BiCuOTe in P4/nmm was studied in HSE, where its computed direct gap E_g^dir equals 0.80 eV.
ordered Hg0.5Mg0.5S in P3m1 was studied in GGA-PBEsol, where its lowest optical-branch frequency at the BZ center (negative for an imaginary mode) equals 44.31 cm-1.
Within GGA-PBE, AgPt in P-3m1 (on the lattice of AgAl) is found to have a DOS within ~0.2 eV of E_F of 0.836 states/eV per atom.
Within r²SCAN, Sc5Pt2In4 in Pbam is found to have a formation enthalpy of -0.9 eV/atom.
Within r²SCAN, Sr2SiO4 in Fddd (without spin polarization) is found to have a volume of 15 Å³ per atom.
KMnF5 in C2/c was studied in a learned potential, on a structure that the potential relaxed and DFT didn't, where its V_MLIP (MLIP-relaxed geometry, not DFT-relaxed) equals 15.76 Å³ per atom, its MLFF formation energy E_form of the MLFF-optimised structure without DFT re-optimisation equals -2.618 eV/atom and its MLIP energy above competing phases (MLIP-relaxed structure, no DFT relaxation) equals 65 meV per atom.
Measurements on TaC (Fm-3m) find a volume of 11.04 Å³/atom (diffraction). rock-salt TaC was studied in GGA-PBEsol, where its volume equals 11 Å³ per atom.
Experiment gives MnRuAs (P-62m) a volume of 14.76 Å³/atom (diffraction). MnRuAs in P4/nmm was studied in r²SCAN, where its volume equals 16 Å³ per atom.
Within r²SCAN, β-GaO(OH) is found to have a net magnetization of 0.0 μ_B/atom.
Mn7O6F2 in P2/m was studied in r2SCAN+U, where its mass per unit volume equals 4.26 g cm⁻³ and its energy relative to competing phases equals 97 meV per atom.
Measurements on SeO2 (downeyite, P42/mbc) find a density of 4.15 g/cm³. SeO2 in Ama2 was studied in r2SCAN+rVV10, where its mass per unit volume equals 4.41 g cm⁻³, its energy relative to competing phases equals 7 meV per atom and its E_coh per atom equals 3.55 eV/atom.
In experiments on ThAl2 (P6/mmm), the density is 6.85 g/cm³ (AlB2 type, powder, X-ray density). ThAl2 in P6/mmm was studied in r²SCAN, where its mass per unit volume equals 6.75 g cm⁻³, its E_coh per atom equals 4.88 eV/atom and its electronic DOS g(E_F) equals 0.15 per eV per atom.
Within GGA-PBEsol, delafossite CuGaO2 ((0001) biaxial strain, ε = -1%) is found to have a perpendicular strain ε_⊥ along the (0001) normal of 0.431 %.
Ag2HgSiTe4 in I-42m was studied in MACE-MPA-0 (machine-learned potential) (remark: without LO-TO splitting), where its highest Γ-point phonon frequency equals 295 cm-1.
Tl4Al3Ge3O12Cl in P-43n was studied in r²SCAN, where its average sound velocity v_m equals 2.47 km/s, its highest acoustic velocity v_max over all propagation directions equals 4.68 km/s, its lowest elastic wave velocity along any direction equals 1.95 km/s, its characteristic acoustic impedance of the polycrystalline material equals 23.0 MRayl and its Cahill–Watson–Pohl κ_L,min at T = 300 K equals 0.65 W/m-K.
In experiments on TiB2 (P6/mmm) at ambient pressure, a = 3.03 Å and the density is 4.5 g/cm³ (pore-free). Within GGA-PBEsol, AlB2-type TiB2 in P6/mmm (at 1.5 GPa) is found to have a unit-cell parameter a of 3.012 Å, a c lattice constant of 3.177 Å, a mass per unit volume of 4.621 g cm⁻³, an avg. NN distance r_NN of 1.945 Å, a min. Ti–1NN distance of 2.356 Å and a longest Ti–neighbour distance in the first coordination sphere of 2.356 Å.
Within r²SCAN, AuTh2ON in I-4m2 is found to have a net magnetization of 0.0 μ_B/atom.
K3LiIrO4 in C2/c was studied in r²SCAN, where its net magnetization equals 0.0 μ_B/atom.
Experimentally, Cu2HgI4 (P-42m) has a volume of 32.40 Å³/atom (diffraction). Cu2HgI4 in P-42m was studied in PET-OMat-S+D3(BJ) (machine-learned potential), where its volume equals 32 Å³ per atom.
When PbIF (P4/nmm) is measured, the volume is 26.33 Å³/atom (293 K, diffraction). Within HSE06+D3, matlockite-type PbIF is found to have a volume of 25 Å³ per atom.
K3Cd4As4 in I4/mmm was studied in r²SCAN, where its volume equals 27 Å³ per atom.
Within GGA-PBE, Ba3Hf3O6(BO3)2 in P-62m is found to have a mass per unit volume of 6.62 g cm⁻³, an energy relative to competing phases of 13 meV per atom and an E_coh per atom of 6.87 eV/atom.
NiAs-type MgS was studied in PET-OMat-S (machine-learned potential), where its lowest optical-branch frequency at the BZ center (negative for an imaginary mode) equals 161.4 cm-1.
BiTh3Se4Cl in Amm2 was studied in HSEsol, where its net magnetization equals 0.0 μ_B/atom.